We ran PBE on BeAlNi2 (Fm-3m, No. 225) and found that its V/N is 11 Å3/atom.
When Np3Ni4Ge4 (Immm) is calculated with r2SCAN (remark: the magnetic order is undecided), the highest magnetic moment on any atom is 3.55 Bohr magnetons, the magnetization is 0.72 T, the absolute DOS spin polarization at EF is 42 % and the energy change from FM to the most stable non-FM ordering is 0.6 meV per magnetic atom.
We ran a learned potential, quasi-harmonic to first order, on a structure that the potential relaxed and DFT didn't on Cu2ZnGa (Pnma) and found that its MLIP-predicted CLTE at T = 300 K, averaged over the three axes is 19.4 ppm/K, its Grüneisen parameter γ at 300 K (MLIP) is 2.18, its constant-volume temperature derivative of pressure at 300 K from a machine-learned force field is 6.63 MPa/K, its linear thermal expansion coefficient along the a axis at 300 K from a machine-learning potential is 21.2 ppm/K, its linear thermal expansion coefficient along the b axis at 300 K from a machine-learned potential is 15.2 ppm/K and its linear thermal expansion coefficient αc at 300 K calculated with a machine learning interatomic potential is 21.7 ppm/K.
We ran r2SCAN on LuNi4Al (Cmmm, No. 65) and found that its net spin moment is 0.0 μB per atom.
When Na3ScIn2S6 (C2/m, No. 12) is calculated with LDA (VWN) (remark: doubtful), the electron effective mass m* is 0.56 m0.
When hexagonal close-packed Re is calculated with PBEsol, the C33 is 713.0 GPa, the C44 is 172.4 GPa, the ν_VRH is 0.298, the polycrystalline longitudinal sound velocity is 5.536 km/s, the shear sound speed (polycrystalline) is 2.969 km/s and the Debye temperature ΘD from the average sound velocity is 404.2 K. Experimentally, it has a C33 of 683 GPa (single crystal), a C44 of 162.5 GPa (single crystal, 300 K), a Poisson's ratio of 0.26 (polycrystal, 298 K), a longitudinal speed of sound of 5360 m/s (hcp, 293 K), a transverse speed of sound of 2.89 km/s (polycrystal) and a Debye temperature of 430 K (hcp).
We ran r2SCAN on NaEuPO4 (P1, No. 1) and found that its V/N is 13 Å3/atom.
We ran PBEsol on ordered Hf0.5Ti0.5O2 (I4_1/amd, No. 141) and found that its calculated minimum direct band gap is 3.634 eV.
We ran PBE on TmCoNi3B4 (Pmn2_1, No. 31) and found that its D_calc is 8.44 g/cm³, its formation energy with respect to competing phases is 27 meV/atom and its total density of states (TDOS) at EF is 0.54 per eV per atom.
When a sheet of Ti2Te2P (R-3m, No. 166) (1 monolayer) is calculated with PBE+D3(BJ), the cleavage energy is 0.6 J/m2.
We ran PBEsol, harmonic on AcF3 (Pmmn, No. 59) and found that its lowest zone-centre optic phonon wavenumber calculated with PBEsol (negative when imaginary) is 93 cm^-1, its ω_max(Γ) (PBEsol, no NAC) is 406 cm^-1, its PBEsol-calculated frequency of the lowest-lying cell-doubling phonon (negative for an unstable mode) is -84 cm^-1, its most negative phonon frequency (PBEsol, 0 if no imaginary modes) is -84 cm^-1 and its highest phonon frequency calculated with PBEsol is 445 cm^-1.
When Pt (Fm-3m) (+2.4% shear strain between [110] and [001]) is calculated with MEAM (force field), the energy relative to the unstrained structure is 2.098 meV/atom and the σ_shear is 1.865 GPa.
We ran r2SCAN+rVV10 on LiTl2AgTe2 (P-4m2, No. 115) and found that its formation energy with respect to competing phases is 19 meV/atom.
When a sheet of ordered InSe0.5S0.5 is calculated with LDA (VWN), the calculated minimum direct band gap is 1.643 eV.
We ran PBEsol on the neutral point defect V_Si (site 4 of 7) in Si7C3Ge4 (R3m, No. 160) (42-atom cell, chemical potentials of the pure elements) (remark: doubtful) and found that its ΔEf is 0.4 eV.
When BaSrHg (I4mm, No. 107) is calculated with r2SCAN, the D_calc is 5.60 g/cm³ and the energy of cohesion is 1.85 eV atom⁻¹.
We ran LDA on kotulskite (PdTe) (P6_3/mmc, No. 194) and found that its frequency of the lowest Γ-point optical mode (negative values denote imaginary frequencies) is 79.43 cm^-1.
When cubic AlF3 is calculated with PBEsol, the electron effective mass m* is 0.54 m0.
We ran r2SCAN, from the optical spectrum on AlB2-type ThAl2 and found that its intraband plasma energy ħω_p is 2.27 eV.
We ran PBEsol on SrTiO3 (P4mm, No. 99) (constrained to the BaTiO3 lattice) and found that its mean electronic dielectric constant ε∞ is 5.808 and its mean long-wavelength refractive index is 2.410. As measured, unstrained SrTiO3 (Pm-3m) has an electronic permittivity of 6.2 (from n squared). As measured, unstrained SrTiO3 (cubic, Pm-3m) has a refractive index of 2.38 (at 656.3 nm).
When GeSi7C8 (Pm) (on the lattice of SnSi7C8) is calculated with PBEsol, the frequency of the lowest Γ-point optical mode (negative values denote imaginary frequencies) is 158.5 cm^-1, the mean electronic dielectric constant ε∞ is 7.445 and the mean long-wavelength refractive index is 2.729.
When fluorite-type AuIn2 (+1% strain along the [001] axis, no transverse cell relaxation) is calculated with SevenNet-0 (machine-learned potential), the energy relative to the unstrained structure is 0.447 meV/atom and the uniaxial tensile stress (negative in compression) is 0.566 GPa.
When KBi (P4/mmm, No. 123) is calculated with r2SCAN, the spectral width of the transparent region above the lowest plasmon frequency is 0.00 eV, the hyperbolic bandwidth is 1.55 eV, the CIE 1976 a,b chroma is 1, the L* is 79, the colour coordinate a* is -1 and the b* is 0.00.
We ran PBE on SrZnSi2O6 (P1, No. 1) and found that its V/N is 14 Å3/atom.